Simulation summary

AM05 predicts that CaCAs2 (space group R-3m) has a directionally averaged hole effective mass (harmonic mean) of 0.185 m0.
GGA-PBEsol predicts that CaCd2As2 (space group P-3m1) (on the lattice of CaZn2As2) has a directionally averaged hole effective mass (harmonic mean) of 0.117 m0.
AM05 gives GaBP2 (space group P-4m2) (remark: doubtful: the gap is so narrow that the bands may be inverted) a directionally averaged hole effective mass (harmonic mean) of 0.238 m0.
r²SCAN+D3(BJ) gives GaAl2P3 (space group I-4m2) (under uniaxial strain of +0.8% in the [001] direction) a directionally averaged hole effective mass (harmonic mean) of 0.318 m0, an energy relative to the unstrained structure of 0.375 meV per atom and an axial stress under uniaxial loading (tensile positive) of 0.769 GPa.
r2SCAN meta-GGA predicts that CaZn2As2 (space group P-3m1) (at a pressure of 2 GPa) has a directionally averaged hole effective mass (harmonic mean) of 0.184 m0.
LAK gives InGaN2 (space group R-3m) a directionally averaged hole effective mass (harmonic mean) of 0.620 m0.
PBE+D3(BJ) predicts that In3GaSe2S2 (space group P3m1) (+3% (0001) biaxial strain, out-of-plane dimension fixed) has a directionally averaged hole effective mass (harmonic mean) of 0.342 m0, an energy relative to the unstrained structure of 12.32 meV per atom and a mean in-plane normal stress in the tension-positive convention of 2.522 GPa.
GLLB-SC gives GaAl2Sb3 (space group I-4m2) a directionally averaged hole effective mass (harmonic mean) of 0.161 m0.
MS2 gives rock-salt CaSe (at a pressure of 4 GPa) a directionally averaged hole effective mass (harmonic mean) of 0.420 m0.
GGA-PBEsol gives AlBN2 (space group P3m1) (under uniaxial strain of -3% in the [11-20] direction) a directionally averaged hole effective mass (harmonic mean) of 0.867 m0, an energy relative to the unstrained structure of 9.041 meV per atom and an axial stress under uniaxial loading (tensile positive) of -11.43 GPa.
DFT-LDA gives alpha-CaF2 a directionally averaged hole effective mass (harmonic mean) of 1.944 m0.
GGA-PBEsol predicts that Bi2InGaO6 (space group P-6m2) (at a pressure of 1.5 GPa) has a directionally averaged hole effective mass (harmonic mean) of 1.317 m0.
MS2 gives smithsonite (ZnCO3) (space group R-3c) a directionally averaged hole effective mass (harmonic mean) of 1.694 m0.
vdW-DF gives HfWO5 (space group Cc) (remark: doubtful) a directionally averaged hole effective mass (harmonic mean) of 3.511 m0.
In experiments on unstrained SiC (3C, F-43m), the hole mass is 0.45 m_e. GGA-PBE gives 3C-SiC (space group F-43m) (+4.5% biaxial strain in the (110) plane) a directionally averaged hole effective mass (harmonic mean) of 0.499 m0.
In the lab, ZnSe (F-43m) shows a hole mass of 0.6 m_e (density-of-states). mBJ predicts that ZnSe has a directionally averaged hole effective mass (harmonic mean) of 0.399 m0.
r2SCAN meta-GGA predicts that NaBaZrBiO6 (space group P4/nmm) (under uniaxial strain of -0.5% in the [110] direction) (remark: doubtful) has a directionally averaged hole effective mass (harmonic mean) of 1.438 m0.
r2SCAN meta-GGA predicts that Mg3Hf2O7 (space group Cmc2_1) (+4.5% (001) biaxial strain, out-of-plane dimension fixed) has a directionally averaged hole effective mass (harmonic mean) of 0.948 m0, an energy relative to the unstrained structure of 46.67 meV per atom and a mean in-plane normal stress in the tension-positive convention of 14.31 GPa.
DFT-LDA gives Ga2AlP2Sb (space group I-4m2) a directionally averaged hole effective mass (harmonic mean) of 0.164 m0.
GGA-PBEsol gives TiSi2C3 (space group P3m1) a directionally averaged hole effective mass (harmonic mean) of 0.759 m0, a G_VRH of 80.64 GPa, an aggregate Young's modulus Y (VRH) of 213.3 GPa, a second-order elastic constant C11 of 389.6 GPa and a second-order elastic constant C12 of 114.8 GPa.
GGA-PBEsol gives MgGeNAs (space group P3m1) a directionally averaged hole effective mass (harmonic mean) of 0.184 m0, a G_VRH of 34.08 GPa, an aggregate Young's modulus Y (VRH) of 88.12 GPa, a second-order elastic constant C11 of 156.8 GPa and a second-order elastic constant C12 of 47.07 GPa.
Experimentally, unstrained BP (F-43m) has a shear modulus of 157 GPa (polycrystal, derived from nanoindentation modulus and X-ray bulk modulus) and a Young's modulus of 362 GPa (polycrystal, nanoindentation). GGA-PBEsol gives wurtzite BP (space group P63mc) (+0.8% biaxial strain in the (11-20) plane) a directionally averaged hole effective mass (harmonic mean) of 0.362 m0, a G_VRH of 160.7 GPa, an aggregate Young's modulus Y (VRH) of 361.6 GPa, an energy relative to the unstrained structure of 2.038 meV per atom and a mean in-plane normal stress in the tension-positive convention of 3.546 GPa.
SCAN gives KZnSb (space group P-6m2) a directionally averaged hole effective mass (harmonic mean) of 0.112 m0.
GGA-PBEsol gives Cs2SnCl6 (space group I4/mmm) (remark: doubtful) a directionally averaged hole effective mass (harmonic mean) of 1.656 m0.